{"compound": "Y2CaTe4", "space_group": "Imma", "method": "r2SCAN+rVV10 shifted to the HSE06 gap", "calculated absorption edge offset above Eg [eV]": 1.20, "photon energy hν at the 10 per micron onset of direct absorption [eV]": 2.61, "α_dir(589 nm) [per μm]": 0.41, "maximum theoretical PV efficiency for a 0.5-micrometer-thick absorber (direct absorption only) [%]": 11.3}
{"compound": "Nb2Sc3Si3", "space_group": "P63/mcm", "method": "GGA-PBEsol", "B0 [GPa]": 133}
{"compound": "Ta", "space_group": "Im-3m", "system": "+0.5% biaxial strain in the (111) plane", "method": "EAM (force field)", "average volume per atom [A^3/atom]": 18.1, "expt.": "unstrained Ta (Im-3m): volume = 18.06 Å³/atom (diffraction)"}
{"compound": "Al3CoTa4", "space_group": "Cm", "method": "r²SCAN", "formation energy [eV/atom]": -0.15}
{"compound": "Pca21 PtGeSe(010) on F-43m InAs(100)", "method": "r2SCAN+rVV10 with HSE06 band edges", "hole barrier from PtGeSe into InAs [eV]": -0.03, "electron barrier from InAs into PtGeSe [eV]": 0.58}
{"compound": "La2MgPt4Sn3", "space_group": "P-4m2", "method": "r²SCAN", "calculated density [g/cm3]": 10.6}
{"compound": "MoONH", "space_group": "P3m1", "method": "HSE", "calculated energy gap [eV]": 1.76}
{"compound": "Ir2O2F3", "space_group": "C2/c", "system": "(001) surface, 10.8 Å film", "method": "r²SCAN", "E_vac − EF [eV]": 6.02}
{"compound": "Bi2TiZr3Sb2", "space_group": "P3m1", "method": "HSE", "remark": "without LO-TO splitting", "highest optical phonon frequency at Γ [cm⁻¹]": 245}
{"compound": "MgLu2Zn", "space_group": "P4/mmm", "system": "on the lattice of MgLa2Zn", "method": "HSE", "softest optical mode frequency at q = 0 (negative if unstable) [cm⁻¹]": 57.37}
{"compound": "Ba2NpO10P2", "space_group": "C2/m", "method": "r²SCAN", "E_above_hull [meV/atom]": 0.0, "cohesive energy per atom [eV/atom]": 5.95, "calculated density [g/cm3]": 5.20, "formation energy with SOC [eV/atom]": -3.049}
{"compound": "quaternary Heusler RuCoFeSi", "method": "r²SCAN", "μ_Fe [Bohr magnetons]": 3.13, "μ_Co [Bohr magnetons]": 1.52, "μ_Ru [Bohr magnetons]": 0.52}
{"compound": "EuAsO2Cl", "space_group": "P21/m", "method": "r²SCAN", "μ_Eu [Bohr magnetons]": 6.72}
{"compound": "ZnCo3Ti4", "space_group": "Pmmm", "method": "r²SCAN", "N(EF) [per eV per atom]": 0.60}
{"compound": "Ir3OsLu2", "space_group": "P63/mmc", "method": "r²SCAN", "calculated density [g/cm3]": 17.91, "E_compound − E_competing phases [meV/atom]": 5, "cohesive energy per atom [eV/atom]": 7.14, "N(EF) [per eV per atom]": 0.82}
{"compound": "Cd6Hg2Se5Te3", "space_group": "P3m1", "method": "Stillinger-Weber (force field)", "softest optical mode frequency at q = 0 (negative if unstable) [cm⁻¹]": 20.03}